First-principles data

Compound	Symmetry	Case	lab value	Method	Remark	Result
AlAg<sub>6</sub>Ba<sub>12</sub>	Im-3	-	-	r2SCAN meta-GGA	-	main component V<sub>zz</sub> of the EFG tensor at Ba -4.60 ×10²¹ V/m²; η<sub>Q</sub>(Ba) 0.87; Ba NQCC (absolute value) 26.3 MHz; highest zero-field quadrupole resonance frequency of the Ba nuclei 14.7 MHz; main component V<sub>zz</sub> of the EFG tensor at Ag 7.55 ×10²¹ V/m²; η<sub>Q</sub>(Ag) 0.29
GeBi4Te7	P-3m1	-3% biaxial strain in the (0001) plane	-	rVV10	-	volume per atom 33.8 Å³ per atom
AuAg<sub>3</sub>	Pmmn	-	-	r2SCAN meta-GGA	-	reflectivity for light of wavelength 450 nm 70 %; reflectivity for light of wavelength 550 nm 89 %; reflectivity for light of wavelength 633 nm 91 %; reflectivity for light of wavelength 650 nm 91 %
Al<sub>2</sub>CaGe<sub>2</sub>O<sub>8</sub>	P-3	positive charge carriers (holes)	-	HSE06 + spin-orbit coupling	The holes are so heavy that they may hop rather than move in bands, which the calculation assumes	maximum power factor divided by relaxation time at 300 K 8.0 ×10¹⁰ W/(m K² s); maximum power factor divided by relaxation time at 600 K 8.4 ×10¹⁰ W/(m K² s); maximum power factor divided by relaxation time at 900 K 9.8 ×10¹⁰ W/(m K² s)
Au<sub>2</sub>MgLi<sub>3</sub>	C2/m	(10-1) slab	-	r2SCAN meta-GGA	-	γ<sub>surf</sub> 0.70 J/m²
InCuNi<sub>2</sub>	I4/mmm	-	-	SevenNet-0 (machine-learned potential)	-	B<sub>0</sub> 155 GPa
CsCa(N<sub>3</sub>)<sub>3</sub>·H<sub>2</sub>O	P-1	-	-	HSE06 hybrid DFT	-	calculated bandgap energy 5.41 eV
TiCeO<sub>4</sub>	P2/c	-	-	r²SCAN shifted to the HSE06 gap	-	direct absorption edge (α = 1 μm⁻¹) 3.45 eV; calculated offset of the absorption onset above the band gap 0.18 eV; direct absorption edge (α = 10 μm⁻¹) 3.58 eV; direct optical absorption coefficient α at λ = 589 nm 0.00 per μm; ideal solar cell efficiency η (thickness L = 0.5 μm, direct absorption) 1.4 %
AlGa<sub>2</sub>AsP<sub>4</sub>	Amm2	-	-	r2SCAN meta-GGA	-	lowest ω<sub>opt</sub>(Γ) (< 0 if imaginary) 65.22 cm^-1
La<sub>4</sub>O	Pm-3m	-	-	HSE06 hybrid DFT	-	DOS near E<sub>F</sub> (about ±0.2 eV) 0.987 states/eV per atom
SrAlSnH	P3m1	-	-	r2SCAN meta-GGA	-	B<sub>0</sub> 45 GPa
TlI<sub>3</sub>	Pnma	-	-	r²SCAN+rVV10	-	second-order elastic constant C<sub>11</sub> 26.6 GPa; second-order elastic constant C<sub>12</sub> 11.8 GPa; second-order elastic constant C<sub>13</sub> 13.6 GPa; second-order elastic constant C<sub>22</sub> 23.1 GPa; second-order elastic constant C<sub>23</sub> 13.1 GPa; second-order elastic constant C<sub>33</sub> 19.5 GPa
PdP	P6<sub>3</sub>/mmc	-	-	r2SCAN meta-GGA	-	volume per atom 15.6 Å³ per atom
Ni<sub>2</sub>WC<sub>8</sub>N<sub>8</sub>	I4/mcm	-	-	r2SCAN meta-GGA	-	conduction-band effective mass 2.90 m_0
glassy Hf<sub>0.56</sub>Lu<sub>0.44</sub>O<sub>1.78</sub>	-	-	-	r²SCAN with HSE06's shift	a learned potential made the glass	calculated Tauc band gap 5.416 eV; RI at 633 nm 2.058
Y<sub>3</sub>As<sub>2</sub>S	Immm	-	-	r2SCAN meta-GGA	-	4d orbital population per Y atom (occupied states) 2.0; 4s orbital population per As atom (occupied states) 1.5; normalized first moment of the occupied As 4s projected density of states about E<sub>F</sub> -11.33 eV; 4p orbital population per As atom (occupied states) 4.0; normalized first moment of the occupied As 4p projected density of states about E<sub>F</sub> -3.21 eV; 3p orbital population per S atom (occupied states) 4.7
Ga<sub>4</sub>Pt<sub>3</sub>IrSr<sub>2</sub>	P-4m2	-	-	r2SCAN meta-GGA	-	g(E<sub>F</sub>) 0.37 per eV per atom
Ba4Bi3ZnO12	Im-3m	-	-	r2SCAN meta-GGA	-	mean Bader atomic volume of barium 23.2 Å³; mean Bader atomic volume of bismuth 12.6 Å³; mean Bader atomic volume of zinc 9.2 Å³; mean Bader atomic volume of oxygen 13.9 Å³
Sc<sub>3</sub>O	P6<sub>3</sub>/mcm	-	-	DFT-LDA	doubtful: it includes the strain energy of another functional's geometry	ΔH<sub>f</sub> -1.69 eV/atom
CuNi<sub>4</sub>La<sub>2</sub>Ge<sub>3</sub>	P-4m2	-	-	r2SCAN meta-GGA	-	hyperbolic bandwidth 0.00 eV; interband ε<sub>2</sub> averaged over 800–2500 nm 29
Sc<sub>3</sub>LaO<sub>6</sub>	Imm2	(010) biaxial strain, ε = +0.5%	-	r2SCAN meta-GGA	-	hole eff. mass (directional harmonic avg.) 1.140 m_0; strain energy E<sub>s</sub> 0.562 meV per atom; average in-plane stress (tensile positive) 1.679 GPa
Rb2IrH7	C2/c	-	-	r2SCAN meta-GGA	-	volume per atom 15.1 Å³ per atom
SnCl<sub>4</sub>·3H<sub>2</sub>O	P2<sub>1</sub>/c	-	-	r²SCAN + spin-orbit coupling	-	band gap E<sub>g</sub> including spin-orbit coupling (r2SCAN) 3.98 eV
InAg<sub>2</sub>	Cmcm	-	-	r2SCAN meta-GGA	-	L* 84; CIELAB a* 0.00; CIE b* -4; CIE 1976 a,b chroma 4
HoCuAs2	P4/nmm	-	-	HSE12s	-	calculated bandgap energy 0.00 eV
rhombohedral InSe(0001)/MgB<sub>7</sub>(001) junction	-	-	-	r²SCAN+rVV10 with HSE06 band edges	-	band offset VBM(film) − VBM(substrate) -0.0190 eV; band offset CBM(film) − CBM(substrate) -1.05 eV
Zn4SSeTe2	R3m, no. 160	substitutional Sb on the Zn site (next to 3 S and 1 Te), 1 in 16	-	DFT-LDA	doubtful: it includes the strain energy of another functional's geometry	substitution energy E<sub>sub</sub> 2.44 eV
Sn<sub>2</sub>RhCa	Cmcm	-	-	r2SCAN meta-GGA	-	N(E<sub>F</sub>) with SOC 0.36 per eV per atom
brannerite-type V<sub>2</sub>ZnO<sub>6</sub>	-	Vac<sub>Zn</sub> center	-	r²SCAN with HSE06 band edges	-	number of singly occupied orbitals in the +4 charge state 0.00; number of singly occupied orbitals in the +3 charge state 1; number of singly occupied orbitals in the +2 charge state 2; number of singly occupied orbitals in the -2 charge state 0.00
α′-Ga<sub>2</sub>S<sub>3</sub>	Cc	-	band gap = 3.05 eV (monoclinic, single crystal, 300 K, thermoreflectance)	HSE06 hybrid DFT	-	calculated bandgap energy 3.08 eV
Mg<sub>5</sub>Sc<sub>2</sub>Y	I4/mmm	-	-	r2SCAN meta-GGA	-	reflectivity for light of wavelength 450 nm 57 %; reflectivity for light of wavelength 550 nm 58 %; reflectivity for light of wavelength 633 nm 55 %; reflectivity for light of wavelength 650 nm 56 %
Ba2Pd3Al9	C2/c	-	-	r2SCAN meta-GGA	-	plasma frequency ω<sub>p</sub> 2.77 eV; r.m.s. Fermi speed 4.90 ×10⁵ m/s; figure of merit ρ<sub>0λ</sub> 33.5 ×10⁻¹⁶ Ω m²; smallest principal plasma frequency 1.83 eV; maximum Drude plasma frequency 3.16 eV; ρλ along the most favorable axis 26.7 ×10⁻¹⁶ Ω m²